DFT results

orthorhombic La4Bi2S9 in Pnma, orthorhombic was studied in r2SCAN+rVV10, where its energy above hull equals 13 meV/atom, its cohesive energy equals 5.15 eV/atom, its density equals 5.67 g/cm³ and its formation energy with spin-orbit coupling equals -1.793 eV/atom. double perovskite Cs2AgScBr6 was studied in r2SCAN with spin–orbit coupling, where its valence spin splitting equals 0.00 meV, its valence spin splitting coefficient α equals 0.00 eV Å, its conduction spin splitting equals 0.00 meV and its conduction spin splitting coefficient α equals 0.00 eV Å. CuPd(110) bonded to Ga2O3(100) (β-gallia structure) was studied in r2SCAN+rVV10 (remark: this method failed a lab check: a work of adhesion's change between two substrates), where its work of separation equals 0.96 J/m², its work of adhesion (at most twice the metal's surface energy) equals 0.96 J/m² and its contact angle equals 121 degrees. Within r²SCAN, orthorhombic MgRhIr2 in Imm2, orthorhombic is found to have a formation energy of -0.29 eV per atom. Electrons in ZnIn2SnP4 in I-42m was studied in r2SCAN with spin–orbit coupling, where its Seebeck coefficient at 600 K (doping 1e+18 per cm³) equals -299 μV/K, its Seebeck coefficient at 600 K (doping 1e+19 per cm³) equals -145 μV/K and its Seebeck coefficient at 600 K (doping 1e+20 per cm³) equals -101 μV/K. orthorhombic LaMg5Ga2 in Immm, orthorhombic was studied in GGA-PBEsol, where its formation energy equals -0.26 eV per atom. rhombohedral CdSiCl6 in R-3, rhombohedral was studied in SevenNet-0+D3(BJ) (machine-learned potential), where its lowest optical phonon at the zone centre (negative if imaginary) equals 38.15 cm⁻¹. Within r2SCAN+rVV10, tetragonal Ca2La2Sb2N in I4/mmm, tetragonal is found to have a mean Bader charge (Ca) of 1.36 e, a mean Bader charge (La) of 1.53 e, a mean Bader charge (Sb) of -1.93 e and a mean Bader charge (N) of -1.91 e. Within r²SCAN, the (0001) face of trigonal GaGeO3 in P-31m, trigonal (terminated by Ge over 3 O) is found to have an outer atoms move out from slab middle (Ge) of 0.04 Å. monoclinic (NH4)2(HSO4)(H2PO4) in P2_1, monoclinic was studied in the RPA on formation and cohesion (on r2SCAN's orbitals), where its formation energy by the RPA equals -1.08 eV per atom and its cohesive energy by the RPA equals 3.73 eV per atom. Within r2SCAN with spin–orbit coupling, electrons in the conduction band of rhombohedral La2MgSnO6 in R-3, rhombohedral is found to have a Seebeck coefficient at 300 K (doping 1e+18 per cm³) of -592 μV/K, a Seebeck coefficient at 300 K (doping 1e+19 per cm³) of -397 μV/K, a Seebeck coefficient at 300 K (doping 1e+20 per cm³) of -222 μV/K and a Seebeck coefficient at 300 K (doping 1e+21 per cm³) of -102 μV/K. The point defect V_Bi in trigonal Bi2Ge2Se5 in P-3m1, trigonal (in the growth limit that most favours this defect) was studied in r2SCAN+rVV10 with HSE06 band edges (remark: By its imaginary polar vibration the perfect crystal would distort at 0 K, and these numbers are for the undistorted form), where its formation energy with Fermi level at valence band top (charge +1) equals 1.25 eV, its formation energy with Fermi level at valence band top (charge 0) equals 1.11 eV, its formation energy with Fermi level at valence band top (charge -1) equals 1.11 eV, its formation energy with Fermi level at valence band top (charge -2) equals 1.11 eV and its formation energy with Fermi level at valence band top (charge -3) equals 1.12 eV. tetragonal CaRuIrSi2 in I-4m2, tetragonal was studied in GGA-PBEsol, where its lowest optical phonon at the zone centre (negative if imaginary) equals 161.5 cm⁻¹, its resistivity from phonons at 300 K (in the basal plane) equals 27.14 μΩ cm, its resistivity from phonons at 300 K (along c) equals 18.41 μΩ cm, its electron-phonon coupling constant λ equals 0.324 and its electrons' mean free path at 300 K equals 6.786 nm. monoclinic BaAg2NiF6 in P2_1/c, monoclinic was studied in HSE, where its sizes of the largest moments within atomic spheres (Ni) equals 1.75 μB. monoclinic Fe(VO)2(PO4)2 in P2_1/c, monoclinic was studied in HSE, where its sizes of the largest moments within atomic spheres (Fe) equals 3.48 μB and its sizes of the largest moments within atomic spheres (V) equals 0.75 μB. Within HSE, the (100) surface of SrSnS2F in P4/nmm (7.8 Å film) is found to have a surface electron affinity of 4.01 eV. Y3Pd2Zn in P-3m1 was studied in HSE, where its theoretical band gap equals 0.00 eV. orthorhombic Ca3WO5Cl2 in Pnma, orthorhombic was studied in r²SCAN, where its hole mass (along b) equals 1.2 m_e and its hole mass (along c) equals 2.0 m_e. The neutral point defect V_Cu in orthorhombic RbCu2TaTe4 in Ama2, orthorhombic (Cu-rich conditions) was studied in r²SCAN, where its formation energy equals 1.01 eV. Within r²SCAN, Ba2CeThN4 in P2/m is found to have an electron mass (at 10° from [10−1]) of 0.39 m_e, an electron mass (along b) of 0.55 m_e and an electron mass (at 7° from [101]) of 0.60 m_e. Na2TcH9 in P-62m was studied in r²SCAN, where its distance to the next valence band equals 0.00 eV. Sr6ZrO8 in Fm-3m was studied in r²SCAN, where its bulk modulus equals 93 GPa. Within SevenNet-0 (machine-learned potential), the neutral point defect Hf_Pt (site 2 of 2) in monoclinic HfTiPt2Se8 in C2, monoclinic (36-atom supercell, elemental reference states) (remark: doubtful: it includes the strain energy of another functional's geometry) is found to have a formation energy of -2.74 eV. monoclinic silicon disulfide in P2_1/c, monoclinic was studied in vdW-DF-cx, where its volume equals 22.6 Å³ per atom. Experimentally, SiS2 (I-42d) has a volume of 21.34 Å³/atom (diffraction).